{"compound": "Pu2O2S", "space_group": "P63/mmc", "method": "DFT (r2SCAN)", "E_hull [meV/atom]": 24, "cohesive energy Ec [eV per atom]": 6.12, "electronic density of states at the Fermi level N(EF) [per eV per atom]": 0.07, "bare electronic specific heat coefficient γ [mJ/(mol K²)]": 0.85, "ρ_calc [g/cm3]": 10.21, "measured": "Pu2O2S (P-3m1): density 9.95 g/cm³ (X-ray)"}
{"compound": "Pd5Si3", "space_group": "C2/c", "method": "DFT (r2SCAN)", "E_hull [meV/atom]": 105, "cohesive energy Ec [eV per atom]": 4.85, "electronic density of states at the Fermi level N(EF) [per eV per atom]": 0.26, "bare electronic specific heat coefficient γ [mJ/(mol K²)]": 4.96, "ρ_calc [g/cm3]": 8.86}
{"compound": "Y2Ru3Ga", "space_group": "P63/mmc", "method": "DFT (r2SCAN)", "E_hull [meV/atom]": 11, "cohesive energy Ec [eV per atom]": 5.44, "electronic density of states at the Fermi level N(EF) [per eV per atom]": 0.57, "bare electronic specific heat coefficient γ [mJ/(mol K²)]": 8.04, "ρ_calc [g/cm3]": 8.47}
{"compound": "intermetallic Ti2Co3Ir3", "space_group": "Pmmm", "method": "DFT (r2SCAN)", "E_hull [meV/atom]": 82, "cohesive energy Ec [eV per atom]": 6.10, "electronic density of states at the Fermi level N(EF) [per eV per atom]": 0.65, "bare electronic specific heat coefficient γ [mJ/(mol K²)]": 12.16, "ρ_calc [g/cm3]": 13.36, "formation energy per atom including spin-orbit coupling [eV per atom]": -0.488}
{"compound": "Nb2MoPd", "space_group": "P4/mmm", "method": "DFT (r2SCAN)", "E_hull [meV/atom]": 85, "cohesive energy Ec [eV per atom]": 5.80, "electronic density of states at the Fermi level N(EF) [per eV per atom]": 0.89, "bare electronic specific heat coefficient γ [mJ/(mol K²)]": 8.40, "ρ_calc [g/cm3]": 9.67}
{"compound": "V4SiTe8", "space_group": "F-43m", "method": "r2SCAN+rVV10", "E_hull [meV/atom]": 71, "cohesive energy Ec [eV per atom]": 3.87, "electronic density of states at the Fermi level N(EF) [per eV per atom]": 0.91, "bare electronic specific heat coefficient γ [mJ/(mol K²)]": 28.1, "ρ_calc [g/cm3]": 6.16, "formation energy per atom including spin-orbit coupling [eV per atom]": -0.431}
{"compound": "YNi4Sb2 (yttrium nickel antimonide)", "space_group": "P42/mnm", "method": "DFT (r2SCAN)", "E_hull [meV/atom]": 87, "cohesive energy Ec [eV per atom]": 4.39, "electronic density of states at the Fermi level N(EF) [per eV per atom]": 0.65, "bare electronic specific heat coefficient γ [mJ/(mol K²)]": 10.71, "ρ_calc [g/cm3]": 8.37, "formation energy per atom including spin-orbit coupling [eV per atom]": -0.409}
{"compound": "La3YP4 (lanthanum yttrium phosphide)", "space_group": "Cmmm", "method": "r2SCAN+rVV10", "E_hull [meV/atom]": 21, "cohesive energy Ec [eV per atom]": 5.72, "electronic density of states at the Fermi level N(EF) [per eV per atom]": 0.03, "bare electronic specific heat coefficient γ [mJ/(mol K²)]": 0.64, "ρ_calc [g/cm3]": 4.94}
{"compound": "RhIrIn2", "space_group": "Pmmm", "method": "DFT (r2SCAN)", "E_hull [meV/atom]": 47, "cohesive energy Ec [eV per atom]": 4.67, "electronic density of states at the Fermi level N(EF) [per eV per atom]": 0.29, "bare electronic specific heat coefficient γ [mJ/(mol K²)]": 2.76, "ρ_calc [g/cm3]": 13.12, "formation energy per atom including spin-orbit coupling [eV per atom]": -0.321}
{"compound": "Sc6PtSe2", "space_group": "P-62m", "method": "DFT (r2SCAN)", "E_hull [meV/atom]": 101, "cohesive energy Ec [eV per atom]": 4.94, "electronic density of states at the Fermi level N(EF) [per eV per atom]": 1.01, "bare electronic specific heat coefficient γ [mJ/(mol K²)]": 21.51, "ρ_calc [g/cm3]": 5.69, "formation energy per atom including spin-orbit coupling [eV per atom]": -1.068}
{"compound": "intermetallic Mn2VAl", "space_group": "P4/mmm", "method": "DFT (r2SCAN)", "E_hull [meV/atom]": 47, "cohesive energy Ec [eV per atom]": 3.99, "electronic density of states at the Fermi level N(EF) [per eV per atom]": 0.38, "bare electronic specific heat coefficient γ [mJ/(mol K²)]": 3.56, "ρ_calc [g/cm3]": 5.56}
{"compound": "intermetallic Au3Bi", "space_group": "Pmmn", "method": "DFT (r2SCAN)", "E_hull [meV/atom]": 48, "cohesive energy Ec [eV per atom]": 3.10, "electronic density of states at the Fermi level N(EF) [per eV per atom]": 0.38, "bare electronic specific heat coefficient γ [mJ/(mol K²)]": 3.60, "ρ_calc [g/cm3]": 15.8, "formation energy per atom including spin-orbit coupling [eV per atom]": 0.093}
{"compound": "intermetallic NbVMo4", "space_group": "P4/mmm", "method": "DFT (r2SCAN)", "E_hull [meV/atom]": 10, "cohesive energy Ec [eV per atom]": 5.72, "electronic density of states at the Fermi level N(EF) [per eV per atom]": 0.46, "bare electronic specific heat coefficient γ [mJ/(mol K²)]": 6.54, "ρ_calc [g/cm3]": 9.38}
{"compound": "intermetallic BaSrAg2Zn2", "space_group": "P-3m1", "method": "DFT (r2SCAN)", "E_hull [meV/atom]": 18, "cohesive energy Ec [eV per atom]": 2.34, "electronic density of states at the Fermi level N(EF) [per eV per atom]": 0.57, "bare electronic specific heat coefficient γ [mJ/(mol K²)]": 8.10, "ρ_calc [g/cm3]": 5.77}
{"compound": "intermetallic Y3In2Al", "space_group": "Cmmm", "method": "DFT (r2SCAN)", "E_hull [meV/atom]": 61, "cohesive energy Ec [eV per atom]": 4.00, "electronic density of states at the Fermi level N(EF) [per eV per atom]": 0.42, "bare electronic specific heat coefficient γ [mJ/(mol K²)]": 5.94, "ρ_calc [g/cm3]": 5.69}
{"compound": "ScHf4N5 (scandium hafnium nitride)", "space_group": "I4/m", "method": "DFT (r2SCAN)", "E_hull [meV/atom]": 10, "cohesive energy Ec [eV per atom]": 7.33, "electronic density of states at the Fermi level N(EF) [per eV per atom]": 0.27, "bare electronic specific heat coefficient γ [mJ/(mol K²)]": 6.5, "ρ_calc [g/cm3]": 11.95, "formation energy per atom including spin-orbit coupling [eV per atom]": -1.980}
{"compound": "intermetallic PuRhBi", "space_group": "Pnma", "method": "DFT (r2SCAN)", "E_hull [meV/atom]": 0.0, "cohesive energy Ec [eV per atom]": 4.29, "electronic density of states at the Fermi level N(EF) [per eV per atom]": 0.65, "bare electronic specific heat coefficient γ [mJ/(mol K²)]": 4.62, "ρ_calc [g/cm3]": 13.25, "formation energy per atom including spin-orbit coupling [eV per atom]": -0.583}
{"compound": "TaNi12Ga3", "space_group": "P4/mmm", "method": "DFT (r2SCAN)", "E_hull [meV/atom]": 1, "cohesive energy Ec [eV per atom]": 4.83, "electronic density of states at the Fermi level N(EF) [per eV per atom]": 0.50, "bare electronic specific heat coefficient γ [mJ/(mol K²)]": 18.9, "ρ_calc [g/cm3]": 10.06, "formation energy per atom including spin-orbit coupling [eV per atom]": -0.313}
{"compound": "intermetallic HfTiCu2Sn4", "space_group": "P4mm", "method": "DFT (r2SCAN)", "E_hull [meV/atom]": 51, "cohesive energy Ec [eV per atom]": 4.14, "electronic density of states at the Fermi level N(EF) [per eV per atom]": 0.56, "bare electronic specific heat coefficient γ [mJ/(mol K²)]": 10.56, "ρ_calc [g/cm3]": 8.96, "formation energy per atom including spin-orbit coupling [eV per atom]": -0.153}
{"compound": "Ti6SiC4", "space_group": "Cmcm", "method": "DFT (r2SCAN)", "E_hull [meV/atom]": 3, "cohesive energy Ec [eV per atom]": 6.70, "electronic density of states at the Fermi level N(EF) [per eV per atom]": 0.30, "bare electronic specific heat coefficient γ [mJ/(mol K²)]": 7.9, "ρ_calc [g/cm3]": 4.66}
{"compound": "intermetallic Ba2Ir2Ga", "space_group": "C2/c", "method": "DFT (r2SCAN)", "E_hull [meV/atom]": 75, "cohesive energy Ec [eV per atom]": 4.63, "electronic density of states at the Fermi level N(EF) [per eV per atom]": 0.45, "bare electronic specific heat coefficient γ [mJ/(mol K²)]": 5.35, "ρ_calc [g/cm3]": 9.65, "formation energy per atom including spin-orbit coupling [eV per atom]": -0.373}
{"compound": "intermetallic FePt3Cu2", "space_group": "Cmmm", "method": "DFT (r2SCAN)", "E_hull [meV/atom]": 14, "cohesive energy Ec [eV per atom]": 5.18, "electronic density of states at the Fermi level N(EF) [per eV per atom]": 0.37, "bare electronic specific heat coefficient γ [mJ/(mol K²)]": 5.16, "ρ_calc [g/cm3]": 15.59, "formation energy per atom including spin-orbit coupling [eV per atom]": -0.247}
{"compound": "intermetallic WNi4Pt4", "space_group": "I4/mmm", "method": "DFT (r2SCAN)", "E_hull [meV/atom]": 97, "cohesive energy Ec [eV per atom]": 5.57, "electronic density of states at the Fermi level N(EF) [per eV per atom]": 1.00, "bare electronic specific heat coefficient γ [mJ/(mol K²)]": 21.33, "ρ_calc [g/cm3]": 16.52, "formation energy per atom including spin-orbit coupling [eV per atom]": -0.086}
{"compound": "intermetallic Sc8NiGa3", "space_group": "P63mc", "method": "DFT (r2SCAN)", "E_hull [meV/atom]": 0.0, "cohesive energy Ec [eV per atom]": 4.31, "electronic density of states at the Fermi level N(EF) [per eV per atom]": 0.47, "bare electronic specific heat coefficient γ [mJ/(mol K²)]": 13.2, "ρ_calc [g/cm3]": 4.33}
{"compound": "Pt3AgB", "space_group": "R-3m", "method": "DFT (r2SCAN)", "E_hull [meV/atom]": 18, "cohesive energy Ec [eV per atom]": 5.46, "electronic density of states at the Fermi level N(EF) [per eV per atom]": 0.40, "bare electronic specific heat coefficient γ [mJ/(mol K²)]": 4.70, "ρ_calc [g/cm3]": 16.11, "formation energy per atom including spin-orbit coupling [eV per atom]": -0.211}
{"compound": "intermetallic Pd12Pt3Al", "space_group": "P4/mmm", "method": "DFT (r2SCAN)", "E_hull [meV/atom]": 18, "cohesive energy Ec [eV per atom]": 4.54, "electronic density of states at the Fermi level N(EF) [per eV per atom]": 1.40, "bare electronic specific heat coefficient γ [mJ/(mol K²)]": 52.8, "ρ_calc [g/cm3]": 13.19, "formation energy per atom including spin-orbit coupling [eV per atom]": -0.180}
{"compound": "TaSe2 (tantalum selenide)", "space_group": "R-3m", "method": "r2SCAN+rVV10", "E_hull [meV/atom]": 31, "cohesive energy Ec [eV per atom]": 5.49, "electronic density of states at the Fermi level N(EF) [per eV per atom]": 0.54, "bare electronic specific heat coefficient γ [mJ/(mol K²)]": 3.81, "ρ_calc [g/cm3]": 8.41, "formation energy per atom including spin-orbit coupling [eV per atom]": -0.903, "measured": "TaSe2 (P63/mmc): Sommerfeld coefficient 4.5 mJ/(mol K²) (with the Fermi surface partly gapped by charge-density waves, from the heat capacity); TaSe2 (α): density 8.6 g/cm³"}
{"compound": "La2Pd4AlGe3", "space_group": "P-4m2", "method": "DFT (r2SCAN)", "E_hull [meV/atom]": 31, "cohesive energy Ec [eV per atom]": 4.86, "electronic density of states at the Fermi level N(EF) [per eV per atom]": 0.57, "bare electronic specific heat coefficient γ [mJ/(mol K²)]": 13.5, "ρ_calc [g/cm3]": 8.10}
{"compound": "BaIr4In6", "space_group": "I-42m", "method": "DFT (r2SCAN)", "E_hull [meV/atom]": 44, "cohesive energy Ec [eV per atom]": 4.39, "electronic density of states at the Fermi level N(EF) [per eV per atom]": 0.64, "bare electronic specific heat coefficient γ [mJ/(mol K²)]": 16.5, "ρ_calc [g/cm3]": 10.71, "formation energy per atom including spin-orbit coupling [eV per atom]": -0.304}
{"compound": "Sc2Mo4Cu3C3", "space_group": "C2/c", "method": "DFT (r2SCAN)", "E_hull [meV/atom]": 80, "cohesive energy Ec [eV per atom]": 5.65, "electronic density of states at the Fermi level N(EF) [per eV per atom]": 0.50, "bare electronic specific heat coefficient γ [mJ/(mol K²)]": 14.0, "ρ_calc [g/cm3]": 7.24}
{"compound": "Sr3CaMn2FeO10", "space_group": "I4mm", "method": "r2SCAN+U", "E_hull [meV/atom]": 28, "electronic density of states at the Fermi level N(EF) [per eV per atom]": 0.12, "bare electronic specific heat coefficient γ [mJ/(mol K²)]": 4.8, "ρ_calc [g/cm3]": 5.26}
{"compound": "CaRuRhP2 (calcium ruthenium rhodium phosphide)", "space_group": "I-4m2", "method": "DFT (r2SCAN)", "E_hull [meV/atom]": 19, "cohesive energy Ec [eV per atom]": 5.16, "electronic density of states at the Fermi level N(EF) [per eV per atom]": 0.36, "bare electronic specific heat coefficient γ [mJ/(mol K²)]": 4.20, "ρ_calc [g/cm3]": 6.44}